Computed values

r2SCAN+rVV10 gives rhombohedral IGZO(11-20) on top of cubic argon(111) a work of separation of 0.18 J m⁻², a shortest nearest-neighbour distance across the interface of 3.02 Å and an interface dipole potential step ΔV of 0.26 eV.
r2SCAN+rVV10 predicts that Rb₃Y₂ScS₆ (C2/m) has a bulk modulus B of 50 GPa.
When NaBr (Fm-3m) is measured, the thermal conductivity is 2.5 W/(m K) (polycrystal, 273 K, pressed at 8000 atm). PET-MAD-S 1.6 (machine-learned potential) predicts that rock-salt sodium bromide has an average κ_L at 300 K of 3.087 W/(m·K) and an orientation-averaged phonon thermal conductivity at 300 K for isotopically pure material of 3.103 W/(m·K).
r2SCAN+U gives CuRhTeO₆ (C2/c) a mean Bader charge on copper atoms of 1.34 e, a mean Bader charge on rhodium atoms of 1.64 e, a mean Bader charge on tellurium atoms of 3.33 e and a mean Bader charge on oxygen atoms of -1.05 e.
r²SCAN gives YPd₄In₆ (I-42m) a worst-axis resistivity scaling figure of merit ρ_0 × λ of 30.1 ×10⁻¹⁶ Ω m².
r²SCAN predicts that Ti₂TaSn (Cmcm) has an EFG V_zz (Ti) of 3.75 ×10²¹ V/m², an electric field gradient asymmetry η at the titanium nucleus of 0.86, a magnitude of the Ti quadrupole coupling constant of 22.4 MHz, a highest ν_NQR(Ti) of 4.42 MHz, an EFG V_zz (Ta) of 13.0 ×10²¹ V/m² and an electric field gradient asymmetry η at the tantalum nucleus of 0.03.
r2SCAN with spin–orbit coupling predicts that free holes in Sr₂LaTaN₄ (Pmn2₁) has a thermoelectric power at 600 K and a carrier density of 1e+18 cm⁻³ of 711 μV K⁻¹, a thermoelectric power at 600 K and a carrier density of 1e+19 cm⁻³ of 513 μV K⁻¹, a thermoelectric power at 600 K and a carrier density of 1e+20 cm⁻³ of 316 μV K⁻¹ and a thermoelectric power at 600 K and a carrier density of 1e+21 cm⁻³ of 132 μV K⁻¹.
r²SCAN predicts that FeGa (R-3m) (300 K) has an upper cut-off frequency enclosing 50% of the integrated spectral thermal conductivity κ(ω) of 51 cm-1 and an upper cut-off frequency enclosing 90% of the integrated spectral thermal conductivity κ(ω) of 146 cm-1.
r2SCAN+rVV10 predicts that Sr₅N₂Se₂ (C2/m) has a nearest-neighbour Sr–N distance of 2.48 Å and a nearest-neighbour Sr–Se distance of 3.04 Å.
r2SCAN+U gives BaTbMn₂O₅ (P4/nmm) an enthalpy of formation of -2.85 eV/atom.
r2SCAN+rVV10 gives Sc2GeTe4 (C2/m) an electron effective mass of 0.35 mₑ.
GGA-PBEsol predicts that Ca4Au4BiSb3 (P-43m) has a lowest Γ-point phonon frequency excluding acoustic modes (imaginary reported as negative) of 55.08 cm-1.
r2SCAN+U+rVV10 gives MnBr2 (P-3m1) a B/G of 1.87, a longitudinal acoustic velocity of 2.93 km/s, a transverse wave speed c_T of 1.63 km/s, a Debye velocity of 1.82 km/s, a Debye temperature (Θ_D) of 181 K and a κ_ph,min of 0.38 W/(m·K).
r²SCAN gives Pt2NiGa (P4/mmm) a Pt atomic magnetic moment μ(Pt) of 0.14 μ_B and a Ni atomic magnetic moment μ(Ni) of 0.72 μ_B.
r2SCAN+rVV10 predicts that CaGa₄Se₇ (Pmn2₁) has a bulk modulus under hydrostatic loading of 23.7 GPa.
r²SCAN predicts that MgPt₄CuGa₂ (R-3m) has an optical reflectivity R at 450 nm of 44 %, an optical reflectivity R at 550 nm of 48 %, an optical reflectivity R at 633 nm of 52 % and an optical reflectivity R at 650 nm of 56 %.
r2SCAN+rVV10 gives La₂RuZn₂Si₃ (Amm2) an atomic volume of 19.6 Å³ per atom.
r2SCAN+rVV10 gives C10H10Cl6CoN2 (P-1) a mean Bader charge on nitrogen atoms of -1.35 e, a mean Bader charge on hydrogen atoms of 0.23 e, a mean Bader charge on cobalt atoms of 1.15 e, a mean Bader charge on carbon atoms of 0.24 e and a mean Bader charge on chlorine atoms of -0.53 e.
Measurements on unstrained BAs (F-43m) find a volume of 13.63 Å³/atom (diffraction). HISS gives cubic BAs (F-43m) (+1.5% uniaxial strain along [001]) an atomic volume of 13.5 Å³ per atom.
r²SCAN gives the (100) surface of BaTaF7 (Pa-3) (ending in F over F, F (out of TaF), F, Ta (out of TaF) and F) an offset of occupied surface levels above the VB edge of 1.24 eV and an average surface stress (f_xx + f_yy)/2 (positive in tension) of -0.4 N/m.
r²SCAN predicts that KCrSnS₄ (Pm) has an enthalpy of formation of -1.00 eV/atom.
r2SCAN+U gives CaWSbO₆ (C2/c) an energy above the convex hull of 125 meV atom⁻¹ and a D_calc of 6.09 g/cm^3.
HSE06 with spin–orbit coupling gives electrons in Ba8SrB6N12 (Pm-3m) a max. power factor/τ (T = 300 K) of 9.1 ×10¹⁰ W/(m K² s), a max. power factor/τ (T = 600 K) of 29 ×10¹⁰ W/(m K² s) and a max. power factor/τ (T = 900 K) of 50 ×10¹⁰ W/(m K² s).
r²SCAN predicts that Mg₃Ni₂In₇ (Cmmm) has a N(E_F) of 0.41 per eV per atom.